DFT results

HSE06 predicts that ClScTe [Cccm, #66] has a computed energy band gap of 1.4 eV.

r²SCAN+rVV10 gives GeHgTe5 [I-4, #82] a static dielectric constant of 34.

PBEsol predicts that Pt2Al3 [P-3m1] has a unit-cell parameter a of 4.203 Å, a cell length c of 5.187 Å, a mass density of 9.857 g/cc and a mean nearest-neighbour distance of 2.515 Å. In the lab, it shows a = 4.207, c = 5.173 Å (Ni2Al3 type, powder XRD with LaB6 standard). In the lab, Pt2Al3 (phase not stated) shows a density of 9.862 g/cm³ (phase stable below 1794 K, X-ray).

r²SCAN+rVV10 predicts that InLiO6Si2 pyroxene has a computed E_g^dir of 4.75 eV.

r²SCAN predicts that CsCu2F7 [P4/mmm, #123] has a largest local moment of 1.08 μB, a μ_0M of 0.00 T and an energy of the lowest non-ferromagnetic order relative to the ferromagnetic state of -328 meV per magnetic atom.

r²SCAN+rVV10 predicts that BeMnNi2 [P4/mmm, #123] has a largest local moment of 3.52 μB, a μ_0M of 0.00 T, an abs(P(E_F)) of 0.0 % and an energy of the lowest non-ferromagnetic order relative to the ferromagnetic state of -261 meV per magnetic atom.

rev-vdW-DF2 gives Ag2CuRu [P3m1, #156] (at the lattice parameters of Ag2CuAl) a computed energy band gap of 0.0 eV.

r²SCAN predicts that S4SnSr3 [R3m, #160] has a magnetic moment per atom of 0.0 μB per atom.

r²SCAN gives Li2N2Th [P-3, #147] a volume per atom of 13 Å³ per atom. Experiment gives it a volume of 13.11 Å³/atom (diffraction).

HSE06 gives CrMg3N4 [Pnma, #62] a computed E_g^dir of 2.68 eV.

r²SCAN+rVV10 predicts that O6Ra2TcTi [Amm2, #38] has a volume per atom of 13 Å³ per atom.

PBE gives Ru5Ta3W2 [P2/m, #10] (+1% biaxial strain parallel to (001)) (remark: doubtful) an E(ε) − E(0) of 3.234 meV atom⁻¹.

PBEsol gives AlB2-type B2Hf a C33 of 475.4 GPa, a C44 of 276.3 GPa, a Poisson's ratio (Voigt–Reuss–Hill average) of 0.133, a polycrystalline longitudinal sound velocity of 7.309 km s⁻¹, a transverse acoustic velocity v_T in polycrystalline form of 4.755 km s⁻¹ and a θ_D from elastic constants of 726.5 K. Experiment gives it a Poisson's ratio of 0.12 (298 K) and a Debye temperature of 499 K (calorimetric, low-temperature heat capacity).

PBEsol predicts that CaPdGe3 [I4mm] has a volume per atom of 19 Å³ per atom.

G0W0 from HSE06 gives CdMnO2 [R-3m] (start: HSE06) a HSE06+G0W0 band gap of 1.54 eV, a smallest direct QP gap between same-spin bands from one-shot GW on HSE06 of 1.55 eV, a CBM exchange splitting (G0W0, HSE06 starting point) of 0.00 eV and a VBM spin splitting (G0W0, HSE06 starting point) of 0.00 eV.

r²SCAN gives BrEu4HN2 [R-3m, #166] (remark: the magnetic order is undecided) a largest local moment of 6.65 μB, a μ_0M of 2.06 T, an abs(P(E_F)) of 100 % and an energy of the lowest non-ferromagnetic order relative to the ferromagnetic state of 1 meV per magnetic atom.

r²SCAN gives Nb11Pt5 [I-42m, #121] a ΔH_f of -0.5 eV per atom.

r²SCAN gives Hf3N6TaTi2 [C2/m, #12] an electronic DOS in a window of about ±0.4 eV centered on the Fermi energy of 0.411 states/eV per atom.

PET-OMAD-S (machine-learned potential) gives sphalerite (SZn) (-3% biaxial strain in (001), no Poisson relaxation) an E(ε) − E(0) of 19.09 meV atom⁻¹ and a mean biaxial stress (tension positive) of -5.670 GPa.

vdW-DF-cx gives BClO3Si [Pc, #7] a ΔH_f of -2.3 eV per atom.

VASP (PBEsol with hybrid band edges) gives a solid solution of 40 mol% AlSb in GaSb, Zn-doped at a level of 10^19.5 cm⁻³, grown under hydrogen (10^−3 bar, 450 °C, anion share 0.5) and thermally annealed at 350 °C a log10 hole carrier concentration (cm-3) of 19.50, an acceptor ionization energy E_A of 0.0198 eV, a log₁₀ solid solubility (cm⁻³) of 19.63 and a dopant supersaturation of -0.0437 eV.

r²SCAN+rVV10 gives B3Na2O [I4/mmm, #139] a B_0 of 109 GPa.

r²SCAN gives BRu2Zn [Amm2, #38] an ω_log of 19.3 meV and a twice the first moment of the Eliashberg function α²F(ω) in r2SCAN of 179 meV².

r²SCAN gives thortveitite-type Ge2O7Sc2 [C2/m, #12] a volume per atom of 12 Å³ per atom.